Computed values

According to r2SCAN+rVV10, AgHgCd2InTeS4 in P1 has a computed least direct gap of 0.82 eV. At the HSE06+D3 level, trifluorosulfonium tetrafluoroborate in Cc shows a computed least direct gap of 7.72 eV, a density of 2.16 g/cm³ and an energy above competing phases of 6 meV/atom. At the G0W0 from HSE06 level, hexagonal sodium antimonide (based on the r²SCAN-rVV10 crystal structure) shows a computed least direct gap of 1.54 eV. As measured, Na3Sb (P63/mmc) has a band gap of 1.1 eV (hexagonal, n-type photocathode). According to DD-r2SCANH with spin-orbit coupling, 1T-ZrSe2 in P-3m1 (on the r2SCAN+rVV10 structure) has a computed least direct gap of 1.68 eV. Experimentally, ZrSe2 (P-3m1) has a smallest direct gap of 1.61 eV.